r2SCAN meta-GGA predicts that monoclinic U<sub>2</sub>IrGe<sub>2</sub> (C2/m) (spin-restricted) has a density ρ of 13.70 g/cm3, an atomisation energy per atom of 5.58 eV/atom and a total density of states (TDOS) at E<sub>F</sub> of 2.224 per eV per atom. r2SCAN meta-GGA gives Cu3PS4 (I-42m) a high-frequency relative permittivity of 9.11, a minimum optical phonon frequency at q = 0 of 73 cm-1, a highest zone-centre vibrational frequency including the LO shift of 489 cm-1 and a dielectric factor 1/ε∞ − 1/ε0 in the Fröhlich coupling of 0.0165. r²SCAN+rVV10 predicts that rhombohedral B<sub>2</sub>As<sub>4</sub>O<sub>9</sub> (R3) has an E<sub>form</sub> of -1.65 eV/atom. PBE+D3(BJ) gives rhombohedral cadmium chloride (R-3m) (+1.2% isotropic strain within the (0001) plane) an average volume per atom of 25.1 Å3/atom. As measured, unstrained CdCl2 (R-3m) has a volume of 24.94 Å³/atom (diffraction). HSE06 hybrid DFT predicts that La2Ti2O7 (Cmc21) has a theoretical bandgap energy of 4.45 eV. In the lab, La2Ti2O7 (monoclinic perovskite, P21) shows a band gap of 3.8 eV. r2SCAN meta-GGA predicts that tetragonal Ba<sub>2</sub>NF (I4<sub>1</sub>/amd) has an average volume per atom of 23.2 Å3/atom. r2SCAN meta-GGA gives cubic actinium dihydride (Fm-3m) a bulk elastic modulus of 57 GPa. r²SCAN+rVV10 gives Cu2ICl (P-4m2) an average volume per atom of 22.7 Å3/atom. r2SCAN meta-GGA gives monoclinic Cd<sub>3</sub>PI<sub>3</sub> (Pm) an average volume per atom of 36.7 Å3/atom. DFT (PBEsol) gives SrBi2O2F4 (I4/mmm) (window: 120 400) a position of the strongest Raman peak between 120 and 400 cm⁻¹ of 155 cm-1, a differential Raman cross-section per unit volume of the most intense peak between 120 and 400 cm⁻¹ of 107.6 10⁻⁹ per cm and steradian, a total Raman scattering efficiency in the 120–400 cm⁻¹ range (excluding LO modes) of 235.4 10⁻⁹ per cm and steradian, an area of the strongest Raman peak at 120–400 cm⁻¹ normalized to the total area above 50 cm⁻¹ (LO phonons omitted) of 41 % and a maximum zone-center phonon frequency without the nonanalytic correction of 477 cm-1. PET-OMAD-S (machine-learned potential) predicts that cubic YHg (Pm-3m) has an isotropic shear modulus μ (Hill approximation) of 26.66 GPa, an E<sub>VRH</sub> of 70.63 GPa, a single-crystal elastic constant C11 of 90.44 GPa, a single-crystal elastic constant C12 of 55.45 GPa, a single-crystal elastic constant C44 of 35.36 GPa and a VRH Poisson's ratio of 0.325. r²SCAN+U predicts that orthorhombic Sr<sub>3</sub>CrO<sub>5</sub> (Pmmn) has an average volume per atom of 13.9 Å3/atom. PET-OMat-S (machine-learned potential) gives NaN3 (R-3m) a lowest zone-center optical phonon frequency (negative if imaginary) of 122.1 cm-1. HSE06 hybrid DFT predicts that a wurtzite indium antimonide(10-10) slab (15.9 Å thin film) has a surface electron affinity of 3.83 eV. As measured, InSb (phase not stated) has a surface electron affinity of 4.59 eV (77 K). SevenNet-l3i5 (machine-learned potential) gives a 2H-copper gallium oxide(11-20) slab (P6<sub>3</sub>/mmc) (7.6 Å thin film) a surface energy σ of 0.85 J m⁻². r²SCAN+D4 gives rhombohedral HgSi<sub>2</sub>Cl<sub>6</sub> (R-3) a density ρ of 3.18 g/cm3 and a ΔE vs. competing phases of 63 meV/atom. HSE06 hybrid DFT predicts that orthorhombic Li<sub>6</sub>TiSi<sub>2</sub>O<sub>9</sub> (Cmc2<sub>1</sub>) has a theoretical bandgap energy of 5.50 eV. r2SCAN meta-GGA gives cubic La<sub>6</sub>PbBi (Fm-3m) an ω<sub>log</sub> (r2SCAN) of 6.1 meV, an intrinsic London penetration depth calculated with r²SCAN of 74 nm, a clean-limit coherence length (r2SCAN) of 26 nm, a Fermi-surface variation of the superconducting energy gap Δ calculated with r2SCAN of 22 %, a r2SCAN-calculated λ × mean-squared phonon energy of 75 meV² and a depairing critical current density in the clean limit of 71 MA/cm². HSE06 hybrid DFT predicts that rhombohedral Sr<sub>2</sub>CdBr<sub>6</sub> (R-3m) has a theoretical bandgap energy of 3.81 eV. PBEsol+DMFT at 600 K, paramagnetic predicts that MgAlCrO4 (Imma) (double counting: following, kelvin: 600) has a largest PM-state long-lived site magnetic moment along one axis calculated with DMFT of 2.9 μB and a highest DMFT-calculated instantaneous local moment along the quantization axis of 3.07 μB. DFT (PBEsol) predicts that trigonal Al<sub>2</sub>GaN<sub>3</sub> (P-3m1) has a lowest zone-center optical phonon frequency (negative if imaginary) of 168.2 cm-1, a κ<sub>l</sub>,avg (300 K) of 19.73 W/m·K, a lattice contribution to the thermal conductivity normal to the c axis at 300 K of 21.17 W/m·K, a c-axis phonon thermal conductivity κ<sub>ph</sub> at T = 300 K of 16.85 W/m·K and an average lattice thermal conductivity of the isotopically pure crystal at 300 K of 19.85 W/m·K. PW91 gives a slab cut parallel to the (110) plane of TaNbC<sub>2</sub> (around 11 Å thick, {100} surface in the parent cubic setting) a theoretical bandgap energy of 0.00 eV. PET-MAD-S 1.6 (machine-learned potential) predicts that GaB2P3 (I-4m2) has a lowest zone-center optical phonon frequency (negative if imaginary) of 159.3 cm-1, a κ<sub>l</sub>,avg (300 K) of 92.66 W/m·K, a lattice contribution to the thermal conductivity normal to the c axis at 300 K of 111.7 W/m·K and an average lattice thermal conductivity of the isotopically pure crystal at 300 K of 99.78 W/m·K. r2SCAN meta-GGA predicts that RhPd2CdPb2 (Cmmm) has a net magnetic moment μ of 0.00 Bohr magnetons per atom.